With r²SCAN+U shifted to the HSE06 gap, we obtain for NiMgK2F6 (P4/mmm, tetragonal) a refractive index n (λ → ∞) of 1.46, an electronic contribution to the dielectric constant of 2.14, a refractive index at a wavelength of 589 nm of 1.47, a birefringence Δn at long wavelengths of 0.010, a birefringence (λ = 589 nm) of 0.011 and an Abbe number (νd) of 90. Calculations on p-type conduction in Zn2MgSe3 (Cc, monoclinic) with r²SCAN with spin–orbit coupling yield a highest power factor normalised by the relaxation time at 300 K of 7.8 ×10¹⁰ W/(m K² s), a highest power factor normalised by the relaxation time at 600 K of 26 ×10¹⁰ W/(m K² s) and a highest power factor normalised by the relaxation time at 900 K of 46 ×10¹⁰ W/(m K² s). Calculations on melt-quenched amorphous ZrO2–La2O3–Ta2O5 (75 mol% ZrO2, 13.1 mol% La2O3, 11.9 mol% Ta2O5) with r²SCAN+rVV10 (remark: a learned potential made the glass) yield a ρ of 6.197 g/cm3, a Young's modulus of elasticity of 116.307 GPa, an average cation coordination of 6.522, an average nearest-neighbor bond length of 2.200 Å and an E_form of -3.571 eV atom⁻¹. With r²SCAN, we obtain for the (111) surface of Sr2Ni9Ge (Cmmm) a specific surface energy of 1.5 J m⁻². With r²SCAN, we obtain for NiCeLaSe4 (P21/m, monoclinic) a PDOS(EF) of lanthanum 5d orbitals per eV per atom of La of 0.11, a PDOS(EF) of lanthanum 4f orbitals per eV per atom of La of 0.044, a PDOS(EF) of cerium 5d orbitals per eV per atom of Ce of 0.20, a PDOS(EF) of cerium 4f orbitals per eV per atom of Ce of 0.88, a PDOS(EF) of nickel 3d orbitals per eV per atom of Ni of 1.27 and a PDOS(EF) of selenium 4p orbitals per eV per atom of Se of 0.16. Calculations on ThTeF2 (Pmmn, orthorhombic) (uniaxial [001] strain of -1.6%) with Hartree-Fock yield a lowest optical phonon frequency at Γ (imaginary shown as negative) of 63.36 1/cm. As measured, CaSiN2 (Pbca) has an optical gap of 4.5 eV (at an unstated temperature, by diffuse reflectance). Calculations on CaSiN2 (Cmce, orthorhombic) with r²SCAN0 yield a calculated energy gap of 4.4 eV. Calculations on ScCo3Ca6O12 (C2, monoclinic) with r²SCAN+U shifted to the HSE06 gap yield a real part of the refractive index for E ∥ b at 589 nm of 2.09, a 589 nm refractive index for polarization 34° off the c-axis of 2.09 and a n (λ = 589 nm, E at 37° to a) of 2.33. Calculations on ordered Ba0.5Ca0.5AgAs0.75P0.25 (Cm, monoclinic) with PET-MAD-S 1.6 (machine-learned potential) yield a polycrystalline transverse sound velocity of 2.323 km/s and a Debye temperature ΘD from the average sound velocity of 264.6 K. Calculations on SnNi5La12 (Immm, orthorhombic) with r²SCAN yield a PDOS(EF) of lanthanum 5d orbitals per eV per atom of La of 0.91, a PDOS(EF) of lanthanum 4f orbitals per eV per atom of La of 0.098, a PDOS(EF) of nickel 3d orbitals per eV per atom of Ni of 0.24, a PDOS(EF) of tin 5s orbitals per eV per atom of Sn of 0.037 and a PDOS(EF) of tin 5p orbitals per eV per atom of Sn of 0.31. With HSE06 with spin–orbit coupling, we obtain for p-type conduction in orthorhombic KSCN a highest power factor normalised by the relaxation time at 300 K of 12 ×10¹⁰ W/(m K² s), a highest power factor normalised by the relaxation time at 600 K of 24 ×10¹⁰ W/(m K² s) and a highest power factor normalised by the relaxation time at 900 K of 32 ×10¹⁰ W/(m K² s). Experimentally, unstrained AlTi4N3 (P63/mmc) has a band gap of 0 eV (a metal, no gap). Calculations on AlTi4N3 (P63/mmc, hexagonal) (+1% isotropic strain within the (10-10) plane) with HSE12s yield a calculated energy gap of 0.0 eV. Calculations on NiCo2Fe6Y3 (R-3m, rhombohedral) with r²SCAN yield a ħω_p of 3.28 eV, a vF,rms of 3.22 ×10⁵ m/s, a ρ0λ product of 17.3 ×10⁻¹⁶ Ω m², a minimum plasma frequency of 3.20 eV, a largest principal value of ωp of 3.43 eV and a ρλ product along the best axis of 17.0 ×10⁻¹⁶ Ω m². Calculations on Bi2RhY6 (P-62m, hexagonal) with r²SCAN+rVV10 yield a magnetization of 0.16 T and a Fermi-level spin polarization of 13 %. Calculations on TiGe2(111) deposited on Tl2O(0001) with r²SCAN+rVV10 yield a shortest film–substrate distance of 3.16 Å and a dipole potential step across the interface of 0.30 eV. Calculations on ScAlGe2 (I4/mmm) with r²SCAN yield an elastic constant C11 of 153 GPa, an elastic constant C12 of 55.7 GPa, an elastic constant C13 of 61.0 GPa, an elastic constant C33 of 90.3 GPa, an elastic constant C44 of 52.6 GPa and an elastic constant C66 of 68.4 GPa. With r²SCAN, we obtain for KCOF3 (P21/c, monoclinic) a mean Bader atomic volume of potassium of 19.3 Å^3, a mean Bader atomic volume of carbon of 2.1 Å^3, a mean Bader atomic volume of oxygen of 16.7 Å^3 and a mean Bader atomic volume of fluorine of 14.7 Å^3. With r²SCAN+rVV10, we obtain for Tl5At2Cl3 (C2/m) a mean Bader atomic volume of thallium of 32.6 Å^3, a mean Bader atomic volume of astatine of 53.1 Å^3 and a mean Bader atomic volume of chlorine of 32.8 Å^3. With r²SCAN, we obtain for Ni3IrY2 (R-3m, rhombohedral) (in the unit cell of Sc2IrNi3) a density of states N(E) averaged over approximately EF ± 0.2 eV of 0.806 states/eV per atom, an orientation-averaged ρλ product of 9.476 10⁻¹⁶ Ω m², a ρ0λ within the basal plane of 9.304 10⁻¹⁶ Ω m² and a c-axis resistivity–mean free path product of 9.838 10⁻¹⁶ Ω m². With r²SCAN+rVV10, we obtain for GaGe4As (P3m1, trigonal) a shear modulus of 52 GPa and a Young's modulus of elasticity of 127 GPa. With r²SCAN, we obtain for SnGa3Ni4Sr2 (P-4m2, tetragonal) a Sn 5s electron count per atom (filled states) of 1.4, an occupied Sn 5s band center relative to the Fermi level of -7.62 eV, a Sn 5p electron count per atom (filled states) of 3.0 and an occupied Sn 5p band center relative to the Fermi level of -3.05 eV. Calculations on ordered Mg0.125Cd0.875Te(210) surface (F-43m, cubic) (outermost layer a half layer of Te, subsurface MgCd3, from the bulk band edges) with r²SCAN+rVV10 yield a surface electron affinity χ of 4.6 eV. Calculations on BaGeBi2 (I-42d, tetragonal) with r²SCAN+rVV10 yield a calculated energy gap of 0.0 eV. With r²SCAN+rVV10, we obtain for P-6m2 NbN(10-10) on R-3 In6WO12(11-20) (remark: this method failed a lab check: work of separation) an ideal work of separation of 0.999 J m⁻². Calculations on PdCu3(100) deposited on AlN(11-20) with r²SCAN+rVV10 yield a shortest film–substrate distance of 2.06 Å and a dipole potential step across the interface of 0.722 eV. Calculations on Al2MgGeO6 (C2/c, monoclinic) with r²SCAN yield an Al quadrupolar coupling magnitude of 6.60 MHz, an Al NQR frequency ν_NQR (highest line) of 1.85 MHz, a zz component of the Ge electric-field-gradient tensor in its principal axis system of -8.12 ×10²¹ V/m², a quadrupole asymmetry parameter for germanium of 0.06, a Ge quadrupolar coupling magnitude of 38.5 MHz and a Ge NQR frequency ν_NQR (highest line) of 6.41 MHz. Calculations on Zr2Co3Ni (R-3m) (+1.5% biaxial strain in the (10-10) plane) with r²SCAN yield a density of states N(E) averaged over approximately EF ± 0.2 eV of 1.265 states/eV per atom, an E_strained − E_unstrained of 6.512 meV atom⁻¹ and an average in-plane stress (σxx + σyy)/2 (tensile > 0) of 4.933 GPa. With r²SCAN+rVV10, we obtain for melt-quenched amorphous ZrO2-HfO2 (39 mol% HfO2, balance ZrO2) (remark: a learned potential made the glass) a minimum thermal conductivity κ_min at 300 K from the Cahill model of 0.99 W/m-K, a Cahill–Pohl κ_min in the high-temperature limit of 1.1 W/m-K, a compressional wave velocity of 5.30 km/s and a shear sound velocity of 2.78 km/s. With r²SCAN+U+rVV10, we obtain for KScCrCl6 (C2/c) an electron m* (∥ b) of 22 m₀ and a me* at 19° from the (100) plane normal of 32 m₀. With r²SCAN, we obtain for Al2Cu3Ca (Cmcm, orthorhombic) a zz component of the Ca electric-field-gradient tensor in its principal axis system of 1.36 ×10²¹ V/m², a quadrupole asymmetry parameter for calcium of 0.93, a Ca quadrupolar coupling magnitude of 1.34 MHz, a Ca NQR frequency ν_NQR (highest line) of 0.261 MHz, a zz component of the Al electric-field-gradient tensor in its principal axis system of 1.01 ×10²¹ V/m² and a quadrupole asymmetry parameter for aluminum of 0.72. With HSE06 with spin–orbit coupling, we obtain for n-type conduction in SnSr2Se3 (Immm, orthorhombic) a highest power factor normalised by the relaxation time at 300 K of 22 ×10¹⁰ W/(m K² s), a highest power factor normalised by the relaxation time at 600 K of 60 ×10¹⁰ W/(m K² s) and a highest power factor normalised by the relaxation time at 900 K of 96 ×10¹⁰ W/(m K² s). Calculations on Sr7GeN6(100) surface (Pbcn, orthorhombic) (outermost layer Sr, subsurface Sr and N) with r²SCAN yield a depth of empty surface states below the conduction band minimum of 1.03 eV and a half the trace of the surface stress tensor (tensile positive) of 0.1 N/m.